DFT results

crystal & space group & case & experimental value & method & remark & result \\
\hline
wurtzite CuI & P63mc & - & CuI (F-43m): heat capacity = 54.8 J/(mol K) & r2SCAN+rVV10 & - & molar heat capacity at constant volume at 50 K 25.2 J/(mol K); molar heat capacity at constant volume at 100 K 40.4 J/(mol K); molar heat capacity at constant volume at 200 K 47.2 J/(mol K); molar heat capacity at constant volume at 298 K 48.6 J/(mol K); molar heat capacity at constant volume at 600 K 49.6 J/(mol K); molar heat capacity at constant volume at 1000 K 49.8 J/(mol K) \\
Sr2ZnSn3 & Pmm2 & - & - & r2SCAN & - & energy above hull (E$_{hull}$) 77 meV atom⁻¹; cohesive energy E$_c$ 3.01 eV per atom; total DOS at the Fermi energy 0.39 per eV per atom; bare electronic specific heat coefficient γ 5.52 mJ/(mol K²); density ρ 5.43 g/cc; E$_{form}$ (SOC) -0.536 eV per atom \\
Y2MgPd2 & Immm & - & - & r2SCAN & - & energy above hull (E$_{hull}$) 36 meV atom⁻¹; cohesive energy E$_c$ 4.37 eV per atom; total DOS at the Fermi energy 0.62 per eV per atom; bare electronic specific heat coefficient γ 7.30 mJ/(mol K²); density ρ 6.30 g/cc \\
hexagonal Tb$_5$Ge$_3$B & P6$_3$/mcm, no. 193 & - & - & r2SCAN & - & energy above hull (E$_{hull}$) 157 meV atom⁻¹; total DOS at the Fermi energy 0.78 per eV per atom; bare electronic specific heat coefficient γ 16.56 mJ/(mol K²); density ρ 8.20 g/cc \\
GaAl2N3 & C222 & - & - & PBEsol & - & lowest zone-centre optic mode frequency (negative when imaginary) 192.3 1/cm; average linear thermal expansion coefficient at 300 K 3.307 ×10⁻⁶ K⁻¹; Grüneisen γ(300 K) 0.791; C$_P$(T = 300 K) 96.78 J/(mol K); entropy at 298.15 K 73.56 J/(mol K) \\
TaRuCoCu & Pmmm & - & - & PBEsol+DMFT & - & Sommerfeld coefficient γ 22.220 mJ/(mol K²) \\
ZrGe & Cmcm & - & - & PBEsol & - & lowest zone-centre optic mode frequency (negative when imaginary) 102.2 1/cm; average linear thermal expansion coefficient at 300 K 9.289 ×10⁻⁶ K⁻¹; Grüneisen γ(300 K) 1.761; C$_P$(T = 300 K) 47.86 J/(mol K); entropy at 298.15 K 62.02 J/(mol K) \\
LaVO3 & P21/c & - & - & r2SCAN+U & - & lattice vibrational entropy at 50 K 7.0 J/(mol K); lattice vibrational entropy at 100 K 26.5 J/(mol K); lattice vibrational entropy at 200 K 69.0 J/(mol K); lattice vibrational entropy at 298 K 105.5 J/(mol K); lattice vibrational entropy at 600 K 182.5 J/(mol K); lattice vibrational entropy at 1000 K 244.0 J/(mol K) \\
trigonal NiZnSb$_2$ & P$\bar{3}$m1, no. 164 & - & - & r2SCAN & - & energy above hull (E$_{hull}$) 67 meV atom⁻¹; cohesive energy E$_c$ 2.93 eV per atom; total DOS at the Fermi energy 0.38 per eV per atom; bare electronic specific heat coefficient γ 3.60 mJ/(mol K²); density ρ 7.76 g/cc; E$_{form}$ (SOC) -0.123 eV per atom \\
cubic MgTiFe$_4$ & F$\bar{4}$3m, no. 216 & [111] axis strained uniaxially by +0.5% & - & PBEsol+DMFT & - & Sommerfeld coefficient γ 66.24 mJ/(mol K²) \\
alpha-ThNi$_2$P$_2$ & - & - & - & r2SCAN & - & energy above hull (E$_{hull}$) 0.0 meV atom⁻¹; cohesive energy E$_c$ 5.52 eV per atom; total DOS at the Fermi energy 0.48 per eV per atom; bare electronic specific heat coefficient γ 5.70 mJ/(mol K²); density ρ 8.62 g/cc; E$_{form}$ (SOC) -1.116 eV per atom \\
TbCu2Si2 & I4/mmm & - & - & r2SCAN & - & energy above hull (E$_{hull}$) 0.0 meV atom⁻¹; total DOS at the Fermi energy 0.23 per eV per atom; bare electronic specific heat coefficient γ 2.75 mJ/(mol K²); density ρ 7.29 g/cc \\
tetragonal Ba$_2$LaCu$_3$O$_6$ & P4/mmm, no. 123 & - & - & r2SCAN & - & energy above hull (E$_{hull}$) 0.0 meV atom⁻¹; cohesive energy E$_c$ 5.16 eV per atom; total DOS at the Fermi energy 0.14 per eV per atom; bare electronic specific heat coefficient γ 4.0 mJ/(mol K²); density ρ 6.37 g/cc \\
orthorhombic ZrCrSi$_4$C$_6$ & Pmm2, no. 25 & - & - & PBEsol+DMFT & - & Sommerfeld coefficient γ 13.09 mJ/(mol K²) \\
tetragonal CrZnAl$_2$ & P4/mmm, no. 123 & - & - & r2SCAN & - & energy above hull (E$_{hull}$) 31 meV atom⁻¹; cohesive energy E$_c$ 3.17 eV per atom; total DOS at the Fermi energy 0.33 per eV per atom; bare electronic specific heat coefficient γ 3.12 mJ/(mol K²); density ρ 4.92 g/cc \\
Ti2N2S & P-3m1 & - & - & r2SCAN & - & entropy at 298.15 K 87.80 J/(mol K) \\
rhombohedral Y$_4$PtZn$_2$Al & R$\bar{3}$m, no. 166 & - & - & r2SCAN & - & energy above hull (E$_{hull}$) 24 meV atom⁻¹; cohesive energy E$_c$ 4.24 eV per atom; total DOS at the Fermi energy 0.47 per eV per atom; bare electronic specific heat coefficient γ 8.80 mJ/(mol K²); density ρ 6.58 g/cc; E$_{form}$ (SOC) -0.644 eV per atom \\
tetragonal LaYSi & I4/mmm, no. 139 & - & - & r2SCAN & - & energy above hull (E$_{hull}$) 35 meV atom⁻¹; cohesive energy E$_c$ 4.86 eV per atom; total DOS at the Fermi energy 0.64 per eV per atom; bare electronic specific heat coefficient γ 4.53 mJ/(mol K²); density ρ 5.00 g/cc \\
orthorhombic Ag$_2$BrF$_2$ & Immm, no. 71 & - & - & r2SCAN & - & energy above hull (E$_{hull}$) 4 meV atom⁻¹; cohesive energy E$_c$ 2.75 eV per atom; total DOS at the Fermi energy 0.49 per eV per atom; bare electronic specific heat coefficient γ 5.80 mJ/(mol K²); density ρ 5.54 g/cc \\
NaSbO2 & C2/c & - & - & r2SCAN & - & molar heat capacity at constant volume at 50 K 24.8 J/(mol K); molar heat capacity at constant volume at 100 K 46.8 J/(mol K); molar heat capacity at constant volume at 200 K 71.6 J/(mol K); molar heat capacity at constant volume at 298 K 83.6 J/(mol K); molar heat capacity at constant volume at 600 K 94.8 J/(mol K); molar heat capacity at constant volume at 1000 K 98.0 J/(mol K) \\
NbRh2Zn & Fm-3m & - & - & PBEsol+DMFT & - & Sommerfeld coefficient γ 8.312 mJ/(mol K²) \\
trigonal PbBAsO$_5$ & P3$_1$, no. 144 & element: Pb & - & r2SCAN, harmonic, at constant volume & - & harmonic phonon specific heat C$_{ph}$ at 298 K using the r2SCAN functional 134.4 J/(mol K) \\
trigonal ordered Mg$_{0.2}$Hg$_{0.8}$Se & P3m1, no. 156 & - & - & r2SCAN+rVV10 & - & energy above hull (E$_{hull}$) 33 meV atom⁻¹; cohesive energy E$_c$ 2.29 eV per atom; total DOS at the Fermi energy 0.006 per eV per atom; bare electronic specific heat coefficient γ 0.026 mJ/(mol K²); density ρ 7.13 g/cc; E$_{form}$ (SOC) -0.474 eV per atom \\
LaNb2O6 & C2/m & - & - & PBEsol+DMFT & - & Sommerfeld coefficient γ 1.989 mJ/(mol K²) \\
amorphous B$_{0.51}$Ti$_{0.25}$Al$_{0.24}$O$_{1.63}$ & - & - & - & r2SCAN+rVV10 & a learned potential made the glass & S$_{vib}$(300 K) 1.68 k_B per atom; zero-point energy per atom 106 meV atom⁻¹ \\
Ti2Nb2Co & I4/mmm & - & - & r2SCAN & - & energy above hull (E$_{hull}$) 62 meV atom⁻¹; cohesive energy E$_c$ 5.49 eV per atom; total DOS at the Fermi energy 0.88 per eV per atom; bare electronic specific heat coefficient γ 10.35 mJ/(mol K²); density ρ 7.11 g/cc \\
cubic K$_2$MgZnF$_6$ & Fm$\bar{3}$m, no. 225 & - & - & PET-OMAD-S (machine-learned potential) & - & average linear thermal expansion coefficient at 300 K 17.69 ×10⁻⁶ K⁻¹; Grüneisen γ(300 K) 1.405; C$_P$(T = 300 K) 226.3 J/(mol K); entropy at 298.15 K 276.7 J/(mol K) \\
Ge5Te2S8 & I-4 & - & - & r2SCAN, harmonic, at constant volume & - & harmonic phonon specific heat C$_{ph}$ at 298 K using the r2SCAN functional 336 J/(mol K) \\
tetragonal YAu$_2$Ge$_2$ & I4/mmm, no. 139 & - & - & r2SCAN & - & energy above hull (E$_{hull}$) 93 meV atom⁻¹; cohesive energy E$_c$ 4.23 eV per atom; total DOS at the Fermi energy 0.24 per eV per atom; bare electronic specific heat coefficient γ 2.85 mJ/(mol K²); density ρ 10.55 g/cc; E$_{form}$ (SOC) -0.499 eV per atom \\
orthorhombic ScHfCo$_2$Al$_4$ & Amm2, no. 38 & - & - & r2SCAN & - & energy above hull (E$_{hull}$) 33 meV atom⁻¹; cohesive energy E$_c$ 4.78 eV per atom; total DOS at the Fermi energy 0.60 per eV per atom; bare electronic specific heat coefficient γ 11.36 mJ/(mol K²); density ρ 6.03 g/cc; E$_{form}$ (SOC) -0.509 eV per atom \\
MnGeSe4 & P2/m & - & - & r2SCAN+rVV10 & - & lattice vibrational entropy at 50 K 22.2 J/(mol K); lattice vibrational entropy at 100 K 72.6 J/(mol K); lattice vibrational entropy at 200 K 154.2 J/(mol K); lattice vibrational entropy at 298 K 209.4 J/(mol K); lattice vibrational entropy at 600 K 310.8 J/(mol K); lattice vibrational entropy at 1000 K 387.0 J/(mol K) \\
hexagonal Ni$_3$Sn & P6$_3$/mmc, no. 194 & - & Sommerfeld coefficient = 9 mJ/(mol K²) (from the heat capacity, on a polycrystal) & PBEsol+DMFT & - & Sommerfeld coefficient γ 7.016 mJ/(mol K²) \\